DFT results

Formula  Symmetry  System  Method  Remark  Result  measured
C18H16N2O2  P-1  -  HSE06  -  calculated lowest direct bandgap 3.01 eV; calculated E_g (with SOC) 2.98 eV  -
CaCu2O4Zr  P2/c  -  HSE06  -  calculated lowest direct bandgap 3.66 eV; calculated E_g (with SOC) 3.53 eV  -
Ga4Al2O9  P-3c1  -  HSE06  -  calculated lowest direct bandgap 5.70 eV  -
GaGeO3  P-31m  -  HSEsol  -  calculated lowest direct bandgap 4.16 eV; ρ 5.19 g/cm3; E_compound − E_competing phases 51 meV atom⁻¹  -
ClNZn2  I-42d  -  HSE06  -  calculated lowest direct bandgap 3.17 eV; calculated E_g (with SOC) 3.16 eV  ClNZn2 (Pna21): band gap 3.21 eV
BeNi3O4  R3m  -  HSE06  -  calculated lowest direct bandgap 3.39 eV; ρ 5.87 g/cm3; E_compound − E_competing phases 141 meV atom⁻¹  -
HoLu2N3  P-3m1  -  HSE06  4f levels left out  calculated lowest direct bandgap 1.50 eV  -
AsO8VY2  I-4m2  -  GW (G₀W₀@r²SCAN)  -  calculated lowest direct bandgap 6.01 eV; QP weight at the VBM 0.76; quasiparticle weight at the conduction band minimum 0.76; calculated E_g (with SOC) 6.01 eV; calculated direct band gap with SOC 6.01 eV  -
diaspore (AlO(OH))  Pnma  -  B3LYP  -  calculated lowest direct bandgap 7.74 eV  -
defect chalcopyrite cadmium indium telluride  -  geometry from r2SCAN plus rVV10 nonlocal correlation  mBJ  -  calculated lowest direct bandgap 1.60 eV  smallest direct gap 1.25 eV (293 K, unpolarized, optical absorption)
PbBiHfO4Cl  P21/c  -  HSE06  -  calculated lowest direct bandgap 1.42 eV  -
CoCs2H6Rb  Fm-3m  -  HSE06  -  calculated lowest direct bandgap 4.27 eV; calculated E_g (with SOC) 4.18 eV  -
Cu2HgS2SiTe2  C2  -  HSE06  -  calculated lowest direct bandgap 1.01 eV; calculated E_g (with SOC) 0.95 eV; calculated direct band gap with SOC 0.95 eV  -
Ag3Cd4CsF12  Im-3  -  HSE06  -  calculated lowest direct bandgap 3.09 eV; calculated E_g (with SOC) 3.04 eV  -
BiCsGeS4  P21/c  -  HSE06  -  calculated lowest direct bandgap 2.76 eV; calculated E_g (with SOC) 2.17 eV; calculated direct band gap with SOC 2.36 eV  BiCsGeS4 (monoclinic): band gap 2.28 eV
SrGaIrO5  C2/c  -  HSE06  -  calculated lowest direct bandgap 1.54 eV  -